First-principles data

Compound; Symmetry; System; Functional; Remark; Result; observed
Ge3 La2 Mg3 Zn3; P-62m; -; DFT-r2SCAN; metallic, and in good metals electrons carry most of the heat; "B/G 1.20; speed of sound (longitudinal) 5.22 km s⁻¹; transverse sound velocity 3.28 km s⁻¹; average sound velocity 3.61 km s⁻¹; θ_Debye 391 K; glass limit of κ_lat 0.87 W/(m·K)"; -
Li3N; Pm-3m; -1% uniaxial strain along [001]; BEEF-vdW; -; "strain energy 0.663 meV/atom; uniaxial tensile stress (negative in compression) -1.245 GPa"; -
Ge1 O4 Pt1; C2/m; mobile electrons; r2SCAN + spin-orbit coupling; -; "thermoelectric power at 900 K and a carrier density of 1e+18 cm⁻³ -672 uV/K; thermoelectric power at 900 K and a carrier density of 1e+19 cm⁻³ -475 uV/K; thermoelectric power at 900 K and a carrier density of 1e+20 cm⁻³ -287 uV/K; thermoelectric power at 900 K and a carrier density of 1e+21 cm⁻³ -154 uV/K"; -
Ca2 Te3 Zn1; P-3m1; -; DFT (LDA); -; minimum optical phonon frequency ω_min at the Γ point (imaginary modes negative) 59.89 cm-1; -
Cs6BaF8; Fm-3m; -; DFT-HSE06; -; computed electronic band gap 7.0 eV; -
Cs4 Ga2 S5; P-1; -; r2SCAN+rVV10; -; sulfur 3p band centre (filled states only, valence band top at zero) -1.34 eV; -
Si (100)/TiSi2 interface, with segregated S; -; -; r2SCAN with HSE06 band edges; this method failed its lab check; "φBn 0.40 eV; φBp 0.72 eV"; -
Bi1 Cu1 O2; P21/m; N_O defect, Wyckoff 2e, x = 0.8, y = 0.25, z = 0.92; r2SCAN+rVV10 with HSE06 band edges; -; "unpaired electron count at charge 0 1; unpaired electron count at charge -1 0.00"; -
Fe1 Hf4 Rh3; P4/mmm; -; DFT-r2SCAN; -; B0 173 GPa; -
copper(I) tetrathiomolybdate (Cu2MoS4); P-42m; vanadium substituting for Cu; r2SCAN+rVV10 with HSE06 band edges; further charges may be stable; "unpaired electron count at charge +1 1; unpaired electron count at charge 0 0.00; unpaired electron count at charge -1 1"; -
Fe1 Mg1 O4 Rh1; P4122; -; r2SCAN+U; -; "effective hole mass parallel to the ab plane 3.1 m_0; hole effective mass along the c axis 5.0 m_0"; -
Br8 Cs3 In3 Pb1; R-3m; -; r2SCAN+rVV10; -; me* 0.53 m_0; -
elpasolite-type (NH4)2NaAlF6; -; -; DFT-r2SCAN; -; valence-band separation Ev1 − Ev2 0.00 eV; -
As4 Cd1 Ga4 S1; R3m; -; a fit to the RPA's screening (on r2SCAN's bands); -; range-separation parameter of the model dielectric function 1.20 Å⁻¹; -
Al1 Na1 Te2; I4/mcm; -; DFT-HSE06; -; ΔEf -0.8 eV atom⁻¹; -
Cs2 Ga1 I6 Ti1; Immm; -; r2SCAN+U+rVV10; -; net magnetization 0.0 μB/atom; -
Mg3 Se4 Zn1; P-43m; evaluated at temperature T = 300 K; r2SCAN+rVV10; -; "upper cut-off frequency enclosing 50% of the integrated spectral thermal conductivity κ(ω) 47 cm-1; upper cut-off frequency enclosing 90% of the integrated spectral thermal conductivity κ(ω) 99 cm-1"; -
Ca6 Si5 Sn1 Sr6; P-6; (0001) in-plane biaxial strain of +0.75%; PET-MAD-S 1.6+D3(BJ) (machine-learned potential); -; "strain energy 0.848 meV/atom; mean biaxial stress (tension positive) 0.584 GPa"; -
Cs4AuBr2Cl; P2/m; -; r2SCAN+rVV10 shifted to the HSE06 gap; -; "refractive index in the long-wavelength limit 1.75; clamped-ion dielectric permittivity ε(∞) 3.05; refractive index at a wavelength of 589 nm 1.80; double refraction at long wavelengths 0.002; optical birefringence at 589 nm 0.005; Abbe value 18"; -
Ag2BiS3; P-1; (212) surface, ending in Ag2BiS3 over Ag2BiS3; DFT-r2SCAN; -; E_vac − EF 5.1 eV; -
NaCl-type scandium monoselenide; -; -; r2SCAN with the coupling to phonons; -; linear specific heat coefficient at the r2SCAN level 6.94 mJ/(mol K²); -
Co1 Fe2 Zr3; Cmmm; -; DFT-r2SCAN; -; "mean Bader atomic volume of zirconium 14.5 Å^3; mean Bader atomic volume of iron 18.2 Å^3; mean Bader atomic volume of cobalt 18.4 Å^3"; -
calcium heptafluorotantalate (CaTaF7); P21/m; -; r2SCAN + spin-orbit coupling; -; "energy separation of the spin-split valence bands 0.00 meV; valence-band spin-splitting constant 0.00 eV Å; conduction-band spin splitting Δc 0.00 meV; conduction band spin splitting parameter αc 0.00 eV Å"; -
cesium tin triiodide (CsSnI3); P4/mbm; (100) facet, I-terminated, with CsSnI beneath, from the bulk band edges; DFT-HSE06; -; surface ionization energy 4.6 eV; CsSnI3 (Pnma): surface ionisation energy = 5.63 eV (powder, He I UPS after Ar sputtering)